Task: estimate the DFT-r2SCAN result for FeMn3 (R-3m, rhombohedral).
Answer: mean atomic volume 12.8 Å³/atom

Task: estimate the vdW-DF3-opt2 result for W4ZrSc (F-43m, cubic) (-1.5% biaxial strain in the (111) plane).
Answer: mean atomic volume 18.0 Å³/atom

Task: estimate the DFT-r2SCAN result for Al5Au2Mg3 (C2/m, monoclinic).
Answer: mean atomic volume 18.4 Å³/atom

Q: What does EAM (force field) give for L21 AlPd2Zr (+1% biaxial strain in the (001) plane)?
A: The mean atomic volume is 17.9 Å³/atom.

Q: What does DFT-r2SCAN give for MgNi2Ga (Fm-3m)?
A: The mean atomic volume is 12.5 Å³/atom.

Task: estimate the vdW-DF2 result for Sn5Ba (P6/mmm, hexagonal).
Answer: mean atomic volume 34.9 Å³/atom

Task: estimate the r2SCAN+U result for HfMnF6 (R-3, rhombohedral).
Answer: mean atomic volume 16.2 Å³/atom

Task: estimate the DFT-r2SCAN result for BeY2Si2 (Amm2, orthorhombic).
Answer: mean atomic volume 19.3 Å³/atom

Q: What does DFT-r2SCAN give for Al5Co4Mo (P4/mmm, tetragonal)?
A: The mean atomic volume is 12.0 Å³/atom.

Task: estimate the r2SCAN+D3(BJ)-ATM result for Au5Ta (C2/m, monoclinic) (-1.5% biaxial strain in the (001) plane).
Answer: mean atomic volume 17.4 Å³/atom

Q: What does DFT-r2SCAN give for SrDy2Al2O7 (I4/mmm)?
A: The mean atomic volume is 11.0 Å³/atom.

Task: estimate the DFT-r2SCAN result for ZnRhZr2 (P4/mmm, tetragonal).
Answer: mean atomic volume 18.0 Å³/atom

Task: estimate the DFT-r2SCAN result for HfCoGa2 (I4mm).
Answer: mean atomic volume 14.8 Å³/atom
When it is measured, the volume is 15.17 Å³/atom (diffraction).

Task: estimate the SevenNet-l3i5 (machine-learned potential) result for CuV3O8 (C2/m) (+1% biaxial strain in the (010) plane).
Answer: mean atomic volume 13.1 Å³/atom

Q: What does DFT-PBEsol give for GaIn3P2Sb2 (R3m, rhombohedral) (+3.6% biaxial strain in the (0001) plane)?
A: The mean atomic volume is 29.8 Å³/atom.

Task: estimate the DFT-HSE06 result for Pb4CdS5 (I4/mmm, tetragonal) (-2% uniaxial strain along [100]).
Answer: mean atomic volume 25.5 Å³/atom